{"formula": "orthorhombic YbB2O4", "sg": "Pbcn, orthorhombic", "case": "T = 300 K", "xc": "r²SCAN", "median phonon mean free path for heat conduction [nm]": 5.3, "thermal-conductivity-weighted median phonon group velocity [km s⁻¹]": 3.9, "median lifetime of heat-carrying phonons [ps]": 1.2}
{"formula": "LaPt2Cu3", "sg": "Cmmm", "xc": "r²SCAN", "width of the photon-energy range with hyperbolic dispersion [eV]": 0.00, "interband ε2 averaged over 800–2500 nm": 35}
{"formula": "cubic Cu3WO6", "sg": "Pa-3, cubic", "xc": "HSE", "average volume per atom [Å³/atom]": 11.8, "observed": "volume = 11.75 Å³/atom (diffraction)"}
{"formula": "monoclinic Th2PuN5", "sg": "C2/c, monoclinic", "xc": "r2SCAN shifted to the HSE06 gap", "computed absorption onset energy minus bandgap [eV]": 0.18, "direct absorption edge (α = 10 μm⁻¹) [eV]": 1.87, "direct optical absorption coefficient α at λ = 589 nm [per μm]": 17, "photovoltaic efficiency limit of a 0.5 μm film from direct optical transitions [%]": 28.6}
{"formula": "tetragonal CoInSn2Te", "sg": "P4/mmm, tetragonal", "xc": "r2SCAN+rVV10", "modulus of the indium nuclear quadrupole coupling e²Qq/h [MHz]": 693, "maximum indium nuclear quadrupole resonance (NQR) frequency [MHz]": 115, "Vzz at the Sn nucleus [×10²¹ V/m²]": -53.6, "EFG asymmetry parameter η at the Sn site": 0.06, "Vzz at the Te nucleus [×10²¹ V/m²]": 9.72, "EFG asymmetry parameter η at the Te site": 0.00}
{"formula": "triclinic Mg2Ga5Al2", "sg": "P-1, triclinic", "xc": "r²SCAN", "shear modulus [GPa]": 22.8, "Young's modulus (Y) [GPa]": 60.2, "Poisson's ratio (μ)": 0.32, "mass density [g/cm3]": 4.43, "bulk modulus [GPa]": 56.0, "universal elastic anisotropy index": 0.67}
{"formula": "orthorhombic MnAg5Au6", "sg": "Immm, orthorhombic", "xc": "r²SCAN", "3d orbital population per Mn atom (occupied states)": 5.4, "band center ε_3d − EF of occupied Mn states [eV]": -3.68, "4d orbital population per Ag atom (occupied states)": 9.9, "band center ε_4d − EF of occupied Ag states [eV]": -4.71, "5d orbital population per Au atom (occupied states)": 9.8, "band center ε_5d − EF of occupied Au states [eV]": -4.50}
{"formula": "orthorhombic Ba3NbAs3O", "sg": "Pnma, orthorhombic", "xc": "r2SCAN+rVV10", "shear modulus [GPa]": 17, "Young's modulus (Y) [GPa]": 44}
{"formula": "corundum-type Mg4Ta2O9", "case": "fluorine dopant on an oxygen site, 6f site at (0.29, 0, 0.25)", "xc": "r2SCAN with HSE06 band edges", "trap level Et − Ev (+1/0) [eV]": 4.80, "trap depth Ec − Et (+1/0) [eV]": 1.16}
{"formula": "monoclinic Ba4Ir3O10", "sg": "P2_1/c, monoclinic", "xc": "r²SCAN", "elastic stiffness C44 [GPa]": 37.6, "elastic stiffness C55 [GPa]": 44.1, "elastic stiffness C66 [GPa]": 44.4, "elastic stiffness C15 [GPa]": 2.7, "elastic stiffness C25 [GPa]": 2.6, "elastic stiffness C35 [GPa]": -2.2}
{"formula": "Se0.81Ga0.19 glass", "xc": "r2SCAN+rVV10", "remark": "a learned potential made the glass; this method failed its lab check; its conductivities tend to be low", "Allen–Feldman thermal conductivity κAF at room temperature [W m⁻¹ K⁻¹]": 0.149, "heat diffusivity at room temperature [mm²/s]": 0.110}
{"formula": "monoclinic ordered Mg0.75Zn0.25O", "sg": "Pm, monoclinic", "xc": "BLYP", "computed bandgap energy [eV]": 2.62}
{"formula": "monoclinic HfZr2Pd4P4", "sg": "Pm, monoclinic", "xc": "r²SCAN", "Hf-5d N(EF) per eV per Hf atom": 0.11, "Zr-4d N(EF) per eV per Zr atom": 0.21, "Pd-4d N(EF) per eV per Pd atom": 0.069, "P-3p N(EF) per eV per P atom": 0.066}
{"formula": "tetragonal HfRh2Zn", "sg": "P4/mmm, tetragonal", "xc": "r²SCAN", "total DOS at the Fermi energy calculated with SOC [per eV per atom]": 0.13, "atomisation energy per atom including spin-orbit effects [eV atom⁻¹]": 5.38}
{"formula": "trigonal Ba3Fe2HfO9", "sg": "P-3m1, trigonal", "xc": "r2SCAN+U", "bulk modulus B0 [GPa]": 151}
{"formula": "tetragonal Ti2MnZnGa4", "sg": "P4/mmm, tetragonal", "xc": "GGA-PBEsol", "highest magnetic moment on any atom [μB]": 2.06, "volume magnetization μ0M [T]": 0.00, "abs(P(EF)) [%]": 0.00, "energy change from FM to the most stable non-FM ordering [meV per magnetic atom]": -32}
{"formula": "monoclinic In3AsS3", "sg": "Cm, monoclinic", "xc": "r2SCAN+rVV10", "magnetization M [μB/atom]": 0.00}
{"formula": "triclinic ZnGa2Se3S", "sg": "P1, triclinic", "xc": "r²SCAN", "remark": "signs depend on the cell's orientation", "e21 component of the piezoelectric stress tensor [C m⁻²]": -0.01, "e22 component of the piezoelectric stress tensor [C m⁻²]": 0.02, "e23 component of the piezoelectric stress tensor [C m⁻²]": 0.01, "e24 component of the piezoelectric stress tensor [C m⁻²]": 0.00, "e25 component of the piezoelectric stress tensor [C m⁻²]": -0.06, "e26 component of the piezoelectric stress tensor [C m⁻²]": -0.01}
{"formula": "Ti6In2N", "case": "(111) film, about 10 Å thick (on the ordered crystal's own axes), with Sc for the outermost In", "xc": "GGA-PBEsol", "density of states N(E) averaged over approximately EF ± 0.2 eV [states/eV per atom]": 1.453, "spin polarization near EF [%]": 16.70, "maximum spin magnetic moment on a single atom [μB]": 0.282}
{"formula": "tetragonal scheelite BiVO4", "sg": "I4_1/a, tetragonal", "xc": "LDA", "lowest optical phonon frequency at Γ (imaginary shown as negative) [cm⁻¹]": 75.32}
{"formula": "orthorhombic Ba3Sr7Ca2", "sg": "Cmmm, orthorhombic", "xc": "r²SCAN", "formation energy [eV atom⁻¹]": 0.05}
{"formula": "rhombohedral Ba3(BO3)2", "sg": "R-3c, rhombohedral", "xc": "r²SCAN", "electron band mass [m_0]": 0.51}
{"formula": "trigonal Ga2AlAs3", "sg": "P3m1, trigonal", "case": "pressurized to 2 GPa", "xc": "GGA-PBEsol", "computed minimum direct energy gap [eV]": 0.899}
{"formula": "Sr2YSbO6", "sg": "P21/c", "xc": "GW (G0W0 from r2SCAN)", "computed bandgap energy [eV]": 6.49}
{"formula": "F-43m LiAlSi(110) on F-43m ZnTe(110)", "xc": "r2SCAN+rVV10 with HSE06 band edges", "Ev(LiAlSi) - Ev(ZnTe) [eV]": 0.75, "Ec(LiAlSi) - Ec(ZnTe) [eV]": -0.82}
{"formula": "LaAl2LuO6", "sg": "P3m1", "xc": "r2SCAN+D3(BJ)", "computed minimum direct energy gap [eV]": 3.277}
{"formula": "monoclinic K2PbSeTe(010) surface", "sg": "P2_1/m, monoclinic", "case": "d_slab = 13.5 Å", "xc": "PBEsol+D3(BJ)", "remark": "doubtful: it includes the strain energy of another functional's geometry", "surface energy σ [J m-2]": 0.37}
{"formula": "orthorhombic Cu2CdSiS4", "sg": "Pmn2_1, orthorhombic", "xc": "r2SCAN+SOC", "intrinsic Seebeck coefficient at 900 K with DOS scattering [μV K⁻¹]": -792}
{"formula": "TiPd2Au3", "sg": "P21/m", "xc": "r²SCAN", "formation energy [eV atom⁻¹]": -0.37}
{"formula": "tetragonal Ti4Fe3Ir", "sg": "P4/mmm, tetragonal", "xc": "GGA-PBEsol", "lattice parameter a [Å]": 2.948, "c [Å]": 11.92, "mass density [g/cm3]": 8.833, "average nearest-neighbor distance [Å]": 2.534, "mean bond length at the Ti site for 13-fold coordination [Å]": 2.703}
{"formula": "Pd6Cd2H", "sg": "Fm-3m", "xc": "r²SCAN", "electron–phonon coupling constant times mean square phonon energy (r2SCAN, including any spin–orbit correction) [meV²]": 172, "α²F-weighted log-average phonon energy from r2SCAN, including any correction for SOC [meV]": 14.5}
{"formula": "La6CoGe2S14", "sg": "P3", "xc": "r²SCAN", "electron DOS effective mass [m_0]": 8.7, "effective conduction band density of states (300 K) [cm^-3]": 6.4e+20, "energy of the next same-spin conduction band above the lowest conduction band [eV]": 0.59, "energy of the opposite-spin conduction band minimum above the CBM [eV]": 0.81, "hole effective mass [m_0]": 3.7, "effective hole mass for density of states calculations [m_0]": 4.3}